Task: estimate the r2SCAN result for Sm3NiGaS7 (No. 173).
Answer: mean Bader charge (Sm) 1.98 e, mean Bader charge (Ni) 0.82 e, mean Bader charge (Ga) 1.32 e and mean Bader charge (S) -1.15 e

Q: What does r2SCAN give for Ca3Mg4Si4 (No. 71)?
A: The reflectance (450 nm) is 59 %, the reflectance (550 nm) is 54 %, the reflectance (633 nm) is 50 % and the reflectance (650 nm) is 49 %.

Q: What does HSE06 give for Hg2Zn (No. 164)?
A: The lowest optical phonon at the zone centre (negative if imaginary) is 33.61 cm⁻¹.

Q: What does rev-vdW-DF2 give for sillenite-type Bi12TiO20?
A: The elastic constant C33 is 122 GPa, the elastic constant C44 is 24.9 GPa and the elastic constant C66 is 24.9 GPa.
In experiments on it, the C44 is 25 GPa (295 K, piezoelectric resonance).

Task: estimate the r2SCAN result for Pd7AlP2Te2 (No. 139).
Answer: states at Fermi level with spin-orbit coupling 0.25 per eV per atom

Q: What does r²SCAN with HSE06 band edges give for Zn(Mg) in MgZn2Se3 (No. 9) (under the most favorable growth conditions for the defect)?
A: The formation energy with Fermi level in mid gap is -0.03 eV.

Task: estimate the r²SCAN+rVV10 result for the (001) surface of Hg2AuGaTe4 (I-42m).
Answer: surface ionization energy 4.94 eV

Task: estimate the r2SCAN result for Sc6FeAl2 (P-62m).
Answer: magnetisation 0.048 T and spin polarisation at Fermi level 27 %

Task: estimate the PET-MAD-S 1.6 (machine-learned potential) result for Bi3SbS3 (No. 11) (-1% (100) biaxial strain).
Answer: volume 30.3 Å³/atom

Q: What does r²SCAN+rVV10 give for C24H12I4N2 (No. 2)?
A: The electron mass (along a) is 2.3 m_e and the electron mass (at 17° from the normal to the ab plane) is 15 m_e.

Q: What does r²SCAN+rVV10 give for Y8GeTe4Se3 (No. 166)?
A: The unscreened plasma energy of free electrons is 3.25 eV, the least unscreened plasma energy over polarisations is 2.48 eV, the lowest plasmon is 16.24 eV, the sunlight absorbed by an opaque piece is 54 %, the daylight through a 10 nm film is 56 % and the width of hyperbolic range is 0.50 eV.

Task: estimate the derived from HSE06, and from the study of self-trapping (r²SCAN+rVV10, with the carrier's self-interaction removed), with any spin-orbit correction result for Bi2O2(SO3) (No. 7).
Answer: calculated band gap, with any spin-orbit shift, less the depth of the self-trapped electron's level 0.93 eV